Computed values

When LaSb3 [Pm-3m] is calculated with anisotropic Eliashberg theory in PBEsol, the Tc obtained by solving the anisotropic Eliashberg equations is 4.9 K.
We ran LAK on KScTe2 [No. 166] and found that its hole effective mass mh* harmonically averaged over directions is 0.341 mₑ, its Voigt–Reuss–Hill shear modulus is 21.74 GPa, its E_VRH is 53.47 GPa, its elastic stiffness coefficient c11 is 65.34 GPa and its elastic stiffness coefficient c12 is 18.70 GPa.
When ClFIRb [No. 8] is calculated with HSE, the calculated band-gap energy is 3.70 eV.
When Cu2ZnGeS4 (CZGeS) [No. 121] (fixed Cu2ZnGeSe4 cell) is calculated with B3LYP, the calculated direct gap Eg,dir is 1.072 eV. In experiments on unstrained Cu2ZnGeS4 (stannite, I-42m), the band gap is 2.25 eV (300 K, direct).
When AsCo2Mn [No. 63] is calculated with r²SCAN, the calculated band-gap energy is 0.00 eV.
When low-temperature monoclinic barium bismuth oxide [No. 14] is calculated with r²SCAN, the electronic dielectric constant is 8.40, the min ω_opt(Γ) is 26 cm⁻¹, the wavenumber of the highest vibrational mode at the Brillouin zone center with TO–LO splitting is 568 cm⁻¹ and the mean wavenumber of the polar vibrational modes is 138 cm⁻¹. When BaBiO3 (C2/m) is measured, the electronic permittivity is 5.7.
We ran r2SCAN+U on MnO7P2 [No. 5] and found that its largest site-resolved magnetic moment is 2.54 μB, its saturation magnetisation μ_0M_s is 0.00 T and its energy of the lowest non-ferromagnetic order relative to the ferromagnetic state is -3 meV per magnetic atom.
We ran HSE on Br6RaTh [No. 148] and found that its calculated band-gap energy is 4.96 eV.
When NaCl-type strontium monosulfide (+2.4% biaxial strain parallel to (001)) is calculated with GGA-PBEsol, the hole effective mass mh* harmonically averaged over directions is 0.515 mₑ, the Voigt–Reuss–Hill shear modulus is 31.72 GPa, the E_VRH is 76.83 GPa, the strain energy is 11.63 meV per atom and the mean in-plane stress (negative in compression) is 2.775 GPa.
When CdZnS2 [P-4m2] is calculated with SCAN, the calculated band-gap energy is 1.82 eV.
We ran PBE+D3(BJ) on calcite-type magnesium carbonate and found that its calculated band-gap energy is 5.03 eV.
When Pt3Ta [No. 11] is calculated with r2SCAN, from the Fermi surface, the ⟨ħω_p⟩ is 2.63 eV.
When Th4Sb3 [I-43d] is calculated with r2SCAN+rVV10, the E_f is -0.89 eV per atom.
We ran an estimate of Eu²⁺'s light (r2SCAN+U ΔSCF and a learned potential's force constants, scaled to measurement) on Ba2Br6Sr [No. 71] and found that its Eu²⁺ 5d-4f PL energy (est.) is 3.08 eV.
We ran HSE06@PBE on a 2D slab of Br3I5Mg4 [No. 8] (thickness of 2 layers) and found that its calculated band-gap energy is 4.69 eV.
We ran r²SCAN on AlAsNSb [No. 160] (fixed InAlNSb cell) and found that its bulk resistivity × MFP, c direction is 14.17 10⁻¹⁶ Ω m².
We ran HSE on 2H-CuAlO2 [P63/mmc] and found that its calculated direct band gap is 3.94 eV and its theoretical density is 5.11 g cm⁻³. When CuAlO2 (delafossite, R-3m) is measured, the density is 5.06 g/cm³.
We ran LAK on Lu3N4Ti [No. 221] (remark: doubtful: it includes the strain energy of another functional's geometry) and found that its ΔH_mix relative to LuN (Fm-3m) and TiN (Fm-3m) is 130.2 meV per atom.
We ran Boltzmann equation in PET-OMAD (on a structure that the potential relaxed and DFT didn't) on BeP2Sr [No. 11] (temperature: 300) and found that its mean lattice thermal conductivity κL at 300 K (BTE, machine learning potential) is 7.60 W/(m K), its κL along the highest-κL direction (BTE, MLIP, 300 K) is 11.20 W/(m K), its lattice contribution to the thermal conductivity at 300 K, minimized over direction (Boltzmann equation, ML interatomic potential) is 4.60 W/(m K), its κph anisotropy ratio (max/min, 300 K, MLFF + BTE) is 2.44, its mean phonon thermal conductivity κph at 300 K for isotopically pure material (Boltzmann transport, machine-learned force field) is 7.60 W/(m K) and its average fractional linewidth Γ/ω at T = 300 K from the phonon BTE with an ML potential is 1.4 %.
When GeO8Si3 [No. 65] is calculated with HSE06@PBE, the calculated band-gap energy is 5.55 eV.
We ran r2SCAN+rVV10 on Al4CdSSb4 [No. 160] and found that its E_f is -0.36 eV per atom.
We ran GGA-PBE on the Os2Y(100) surface [No. 227] and found that its surface energy per unit area is 2.20 J/m².
We ran GGA-PBE on F3Fe2O4P [No. 4] and found that its theoretical density is 2.29 g cm⁻³, its energy above the convex hull of competing phases is 57 meV per atom and its atomization energy per atom is 4.85 eV per atom.
When half-Heusler LuPtBi [F-43m] is calculated with r2SCAN+rVV10, the theoretical density is 13.44 g cm⁻³, the energy above the convex hull of competing phases is -169 meV per atom, the atomization energy per atom is 5.51 eV per atom and the N(EF) is 0.03 per eV per atom.
When O6Pa2Ra [No. 164] is calculated with r²SCAN, the E_f is -3.74 eV per atom.
We ran r²SCAN on MnFe2P [Fm-3m] and found that its volume per atom is 10.7 Å3/atom.
We ran GGA-PBEsol on O3-NaScO2 [R-3m] (+2% biaxial strain in the (0001) plane, other dimensions held) and found that its electron effective mass is 1.22 mₑ.
When NiPo6Y2 [No. 38] is calculated with r2SCAN+rVV10, the volume per atom is 30.1 Å3/atom.
We ran the Bethe-Salpeter equation (on r2SCAN's bands) on Br6LiSnY [No. 149] and found that its S1 exciton binding energy (BSE) is 0.539 eV, its E(first bright exciton) − E(S1) is 0.000 meV, its total oscillator strength of the first bright excitonic transition is 1.78 per nm³ and its exciton singlet–triplet splitting is 811.7 meV.
We ran BEEF-vdW on rock-salt lanthanum monoarsenide and found that its theoretical density is 5.89 g cm⁻³ and its N(EF) is 0.02 per eV per atom.
We ran GGA-PBE on AgGaPtRu [No. 216] (fixed RuPtAgAl cell) and found that its mean density of states in a window of roughly ±0.2 eV centred on EF is 0.916 states/eV per atom and its mean Fermi velocity ⟨vF⟩ is 3.416 10⁵ m/s.
We ran r2SCAN+D4 on SbI3 [P21/c] and found that its volume per atom is 42.5 Å3/atom. In the lab, SbI3 (R-3) shows a volume of 42.20 Å³/atom (diffraction).